Computed values

compound, space group, case, method, remark, result, measured
monoclinic Al3PAsSb, "Cm, monoclinic", +1.5% biaxial strain in the (001) plane, PBEsol, doubtful, ⟨ε∞⟩ 10.31, -
tetragonal SnZrSe4, "I-4, tetragonal", -, PBEsol, doubtful, ⟨ε∞⟩ 8.545; orientationally averaged refractive index in the long-wavelength limit 2.923, -
tausonite (strontium titanate), -, -, PBEsol, -, ⟨ε∞⟩ 6.357; orientationally averaged refractive index in the long-wavelength limit 2.521; optical anisotropy Δn (ne − no) 0.000, "electronic permittivity = 5.1 (cubic perovskite, single crystal, ellipsometry), refractive index = 2.4028 (at 600 nm); SrTiO3 (phase not stated): size of the birefringence = 0.0024 (single crystal, fully 18O-substituted, approximate low-temperature maximum, under 1.40 kV/cm along [110], rotating analyzer)"
B3 beryllium telluride, -, +2.25% biaxial strain in the (001) plane, PBE, -, ⟨ε∞⟩ 7.506; orientationally averaged refractive index in the long-wavelength limit 2.740; optical anisotropy Δn (ne − no) -0.051, "unstrained BeTe (F-43m): refractive index = 2.65 (at 589 nm); unstrained BeTe (zinc blende, F-43m): electronic permittivity = 7 (298 K, infrared reflection)"